Computed values

Q: What does r2SCAN meta-GGA give for a neutral vacancy on the gallium sublattice in GaO4V (C2/m) (Ga-rich limit)?
A: The defect formation enthalpy ΔH_f is 8.2 eV.

Q: What does r2SCAN+rVV10 give for Rb2Li2PaTe4 (C2/m)?
A: The E above hull is 0.0 meV/atom, the cohesive energy E_c is 3.68 eV atom⁻¹, the ρ_calc is 5.08 g cm⁻³ and the formation energy per atom including spin-orbit coupling is -1.254 eV atom⁻¹.

Task: estimate the r2SCANh result for K2W2O7 (P21/c) (remark: without LO-TO splitting).
Answer: ω_max(Γ) 937 cm-1

Q: What does r2SCAN meta-GGA give for AuNi2Y5 (I4/mcm)?
A: The 4d-projected electron count per Y site in the occupied bands is 2.1, the occupied Y 4d band center relative to the Fermi level is -1.74 eV, the 3d-projected electron count per Ni site in the occupied bands is 8.9, the occupied Ni 3d band center relative to the Fermi level is -2.06 eV, the 5d-projected electron count per Au site in the occupied bands is 9.6 and the occupied Au 5d band center relative to the Fermi level is -4.96 eV.

Q: What does GW (G0W0 from r2SCAN) give for NbO5V (Pnma)?
A: The computed band gap is 3.5 eV.

Task: estimate the r2SCANh result for Al2AsP (P3m1) (+2.4% equibiaxial strain in (0001), other strain components zero).
Answer: computed E_g (direct) 2.634 eV, E(ε) − E(0) 15.41 meV/atom and avg. in-plane stress (+ = tension) 4.627 GPa

Task: estimate the GGA-PBEsol result for AsBaMn2P (I4mm).
Answer: spin polarisation of the electronic states near the Fermi level -28.19 % and highest spin moment of any atom 1.552 Bohr magnetons

Q: What does r2SCAN meta-GGA give for AlIn3Pd12 (P4/mmm)?
A: The plasma frequency ω_p is 4.74 eV, the root mean square (RMS) electron velocity on the Fermi surface is 4.39 ×10⁵ m/s, the interconnect figure of merit ρλ is 11.6 ×10⁻¹⁶ Ω m², the smallest intraband plasma frequency is 4.39 eV, the maximum Drude plasma frequency is 4.91 eV and the ρλ along the most favorable axis is 10.8 ×10⁻¹⁶ Ω m².

Q: What does HSE06 hybrid DFT give for Ca4B6O13 (I-43m)?
A: The average volume per atom is 11 Å³/atom.

Task: estimate the r2SCAN meta-GGA result for LiSrAlF6 (P-31c).
Answer: average on-site IFC (Li) 60 N/m, average on-site IFC (Sr) 129 N/m, average on-site IFC (Al) 403 N/m and average on-site IFC (F) 132 N/m

Task: estimate the r2SCAN+rVV10 result for CO2 (P42/mnm).
Answer: c_V(298 K) 1.11 J g⁻¹ K⁻¹

Q: What does r2SCAN meta-GGA give for Eu3Lu2Sb3O14 (R-3m)?
A: The DOS(E_F) (with SOC) is 0.66 per eV per atom.

Q: What does vdW-DF-C09 give for La2FePdGe4 (Amm2) (spins ferromagnetic)?
A: The DOS within ~0.4 eV of E_F is 0.733 states/eV per atom, the spin polarisation of the electronic states near the Fermi level is -32.49 % and the highest spin moment of any atom is 1.630 Bohr magnetons.

Q: What does r2SCAN meta-GGA give for Ga2MnS3Se (P1)?
A: The average Mn Bader charge is 1.21 e, the average Ga Bader charge is 1.26 e, the average Se Bader charge is -0.81 e and the average S Bader charge is -0.97 e.

Q: What does r2SCAN meta-GGA give for Mn11Si5 (Pm-3m)?
A: The CIE L* is 72, the redness (a*) is 2, the b* is -6 and the metric chroma C*_ab is 7.

Task: estimate the r2SCAN meta-GGA result for Mn3Pt (P-4m2).
Answer: CIE L* 75, redness (a*) 0.00, b* -2 and metric chroma C*_ab 2

Q: What does HSE06 hybrid DFT give for TiRh2 (P2/m)?
A: The average volume per atom is 14 Å³/atom.

When O5V2 (Pmmn) is measured, the optical gap is 2.31 eV (powder, diffuse reflectance).
Q: What does r2SCAN+U give for O5V2 (C2/m)?
A: The computed band gap is 2.1 eV.

Task: estimate the r2SCAN meta-GGA result for N2OTa2 (P31m).
Answer: computed direct band gap 0.37 eV

Task: estimate the r2SCAN+rVV10 with HSE06 band edges result for V2AlC(0001) on PbS(100) (remark: this method failed a lab check: a barrier's change between two metals on one substrate).
Answer: φ_Bp 0.16 eV

Q: What does r2SCAN meta-GGA give for HfOZr4 (C2/c)?
A: The DOS(E_F) (with SOC) is 0.49 per eV per atom and the cohesive energy with SOC is 6.20 eV atom⁻¹.

Q: What does HSE06 hybrid DFT give for Na4PuMo4O16 (I41/a)?
A: The computed direct band gap is 3.46 eV.

Task: estimate the r2SCAN meta-GGA result for MgAgAu4Al2 (R-3m).
Answer: interband contribution to ε_2 at 0.5 eV 52, interband contribution to ε_2 at 0.75 eV 39, interband contribution to ε_2 at 1 eV 24, interband contribution to ε_2 at 1.25 eV 17, interband contribution to ε_2 at 1.5 eV 16 and interband contribution to ε_2 at 2 eV 20

Task: estimate the r2SCAN+rVV10 result for HfRu2Te6 (Pmn21).
Answer: net spin moment 0.0 μB/atom